First-principles data

Ta4C3SCl in R3m, rhombohedral; r2SCAN; magnetic moment: 0.0 μB per atom
Sm3Rh4As4 (samarium rhodium arsenide) in Immm, orthorhombic; r2SCAN (remark: 4f moments left out); magnetic moment: 0.0 μB per atom
intermetallic Co3Mn in P-6m2, hexagonal; BEEF-vdW (remark: doubtful); magnetic moment: 0.9 μB per atom; vs measured: Co0.75Mn0.25 (alloy, Fm-3m): saturation moment per atom = 0.5 μB (magnetisation)
Co19Si8B4 in C2, monoclinic; r2SCAN; magnetic moment: 0.5 μB per atom